formula; symmetry; system; functional; V/N [Å³ per atom]; experiment
BaSr6Ca8; R-3; -; r²SCAN; 50.3; -
Ba4Pd4LiAg3Zn4; R3m; -; AM05; 24.0; -
GeBi2Te4; R-3m; -; GFN1-xTB (tight binding); 28.2; volume 29.61 Å³/atom (diffraction)
C6H6N4O4; Cc; -; r²SCAN+rVV10; 8.8; volume 9.33 Å³/atom (90 K, diffraction)
Zn0.75Mg0.25O; P63mc; random alloy; r²SCAN; 11.8; -
Sc3Hf5; Pmm2; -; r²SCAN; 23.1; -
CI4; Cmc21; -; optB88-vdW; 34.8; -
CaNiGa6; P4/mmm; -; r²SCAN; 17.6; -
Zr5Nb; P-62m; -; r²SCAN; 22.5; -
NiIrCl6; P-31c; -; r²SCAN+U+rVV10; 21.6; -
FePd4Ag; Pmmm; -; r²SCAN; 14.9; -
Mg2(CH2O2N)(BO3); Ama2; -; r²SCAN+rVV10; 13.1; -
neptunium trihydride; P-3m1; -; r²SCAN; 9.9; -
In3BN2P2; P3m1; -; vdW-DF-cx; 17.3; -
ZnSc2S4; Imma; -; r²SCAN; 20.7; -
Cs2KRhCl6; Fm-3m; -; GGA-PBEsol; 29.1; -